Simulation summary

formula & symmetry & system & measured & theory & result \\
\hline
RbMgVO$_4$ & R3 & - & - & r2SCAN meta-GGA & atomic volume 19.0 A^3/atom \\
Li$_2$C$_3$Se & P-3m1 & - & - & r2SCAN meta-GGA & ρ$_{calc}$ 2.42 g/cm^3; formation energy with respect to competing phases 52 meV atom⁻¹; cohesive energy (E$_{coh}$) 5.42 eV/atom \\
Mg$_3$BiSb & P3m1 & - & - & HSE06 hybrid DFT & calculated E$_g$ 0.43 eV \\
Cs2AgF4 & Cmce & - & Cs2AgF4 (phase not stated): optical gap 2.2 eV (charge-transfer absorption, optical absorption) & DFT (PBE) & calculated E$_g$ 0.37 eV \\
P- and S-doped ZnTe (N_P = 10^17.5 cm⁻³, N_S = 10^17.5 cm⁻³, T$_{growth}$ = 500 °C, anion share = 1) & - & - & - & r²SCAN & base-10 logarithm of the hole concentration per cm³ 18.03; thermal ionisation energy of the acceptor 0.0447 eV; supersaturation Δμ -0.0806 eV \\
ZnTe & - & 1.5 GPa & ZnTe (F-43m) at ambient pressure: volume 28.08 Å³/atom (diffraction) & LAK & atomic volume 29.4 A^3/atom \\
LiPd$_7$ & Fm-3m & - & - & PBE+SOC & electronic DOS in a window of about ±0.2 eV centered on the Fermi energy 1.445 states/eV per atom \\
half-Heusler TaFeSb & F-43m & - & - & PET-OMAD-S (machine-learned potential) & bulk modulus 161 GPa \\
CsAlSiS$_4$ & C2 & - & - & r²SCAN+rVV10 & static relative permittivity 5.2 \\
MgAl$_2$C$_2$ & P6$_3$/mmc & - & - & r2SCAN meta-GGA & calculated E$_g$ 0.53 eV \\
Ni$_3$Zn$_5$ & Cmmm & - & - & r²SCAN, for the best-conducting or the mean polarisation & lowest plasmon excitation energy (polarization-averaged or polarized along the best-conducting direction) 13.96 eV \\
MoSTe & R3m & nanosheet, 1 ML & - & r²SCAN+D3(BJ) & cleavage energy 0.55 J/m² \\